Calculated properties

Crystal, Space group, Case, Theory, Remark, Result, lab value
tetragonal cadmium zinc sulfide (CdZnS₂), P4̄m2, -, r²SCAN, signs depend on the cell's orientation, second harmonic generation (SHG) coefficient d31 -12.7 pm/V, -
monoclinic Al₂Sr₂GeO₇, P2₁, -, r²SCAN, -, distance to the convex hull 0.0 meV atom⁻¹; atomization energy per atom 5.89 eV per atom; D_calc 4.10 g/cm3, -
hexagonal Ba₃In₃Ga₂ intermetallic, P6₃/mmc, -, r²SCAN, -, shear modulus 19.5 GPa; modulus of elasticity in tension 49.3 GPa; Poisson's ratio (μ) 0.27; D_calc 5.88 g/cm3; bulk modulus 35.2 GPa; universal anisotropy factor A_U 0.07, -
trigonal MgBiIO₆, P312, -, r²SCAN, -, ratio of bulk to shear moduli (K/G) 2.19; speed of longitudinal sound waves 5.67 km/s; transverse speed of sound 3.02 km/s; average speed of sound 3.38 km/s; Debye temp. 428 K; minimum phonon thermal conductivity 1.2 W/mK, -
monoclinic In₂Li₂SiSe₆, Cc, -, r2SCAN+rVV10, -, elastic stiffness constant C11 53.5 GPa; elastic stiffness constant C12 21.6 GPa; elastic stiffness constant C13 15.6 GPa; elastic stiffness constant C22 40.1 GPa; elastic stiffness constant C23 14.7 GPa; elastic stiffness constant C33 61.6 GPa, -
Ba4AgZn3, Pmm2, -, r²SCAN, -, unscreened free-carrier plasma energy ħω_p 2.67 eV; lowest of the three principal unscreened plasma energies 1.79 eV; lowest plasmon energy ħω_pl 7.83 eV; LSPR quality factor −ε′/ε″ (λ = 633 nm) 0.68; solar absorptance of an opaque sample 40 %; luminous transmittance of a 10 nm thick film 43 %, -
double perovskite ReCaSr₂O₆, -, -, r²SCAN, -, N(E_F) with SOC 0.15 per eV per atom, -
SrB2HfO6, R-3c, -, HSE06+BSE, -, binding energy of the lowest Q = 0 exciton 1.118 eV; lowest dipole-allowed exciton energy 6.168 eV; refractive index at λ = 589 nm from the Bethe–Salpeter equation 1.817, -
tetragonal hafnium zirconium oxide (HfZr₃O₈), I4̄2m, -, PBEsol, -, median ħω of optical transitions 8.174 eV, -
tetragonal ZnCdSi₂As₄, I4̄, -, r²SCAN, -, elastic stiffness constant C11 112 GPa; elastic stiffness constant C12 50.5 GPa; elastic stiffness constant C13 55.4 GPa; elastic stiffness constant C33 103 GPa; elastic stiffness constant C44 54.3 GPa; elastic stiffness constant C66 50.9 GPa, -
tetragonal titanium gallium antimonide (Ti₁₀GaSb₅), I422, -, r²SCAN, -, elastic stiffness constant C11 236 GPa; elastic stiffness constant C12 96.8 GPa; elastic stiffness constant C13 66.3 GPa; elastic stiffness constant C33 200 GPa; elastic stiffness constant C44 48.6 GPa; elastic stiffness constant C66 83.9 GPa, -
cubic Na3Sb, Fm-3m, "+2.25% biaxial strain in the (001) plane, other dimensions held", N12-SX, -, theoretical smallest valence-to-conduction band gap at the same k-point 0.710 eV, "unstrained Na3Sb (α, P63/mmc): band gap 1.1 eV"
Bi3SbO7, P-1, "Si on Sb's site, site 1b at 0 0 0.5", HSE06, -, transition level ε(−/+) measured down from the CBM 2.80 eV, -
monoclinic CaNiZn₁₁ intermetallic, C2/m, -, r²SCAN, -, nickel 3d occupation number per atom 9.1; E_F-referenced center of mass of the occupied Ni 3d partial DOS -1.85 eV; zinc 3d occupation number per atom 10; E_F-referenced center of mass of the occupied Zn 3d partial DOS -7.70 eV, -
TiTe, Pnma, -, r²SCAN, -, mean atomic volume 21.6 Å3/atom, TiTe (P63/mmc): volume 20.34 Å³/atom (diffraction)
orthorhombic BeSiAsP, I2₁2₁2₁, O_{As}, HSE06, -, transition level ε(0/+) measured from the VBM 1.11 eV; transition level ε(0/+) measured down from the CBM 0.42 eV; transition level ε(−/0) measured from the VBM 1.11 eV; transition level ε(−/0) measured down from the CBM 0.41 eV, -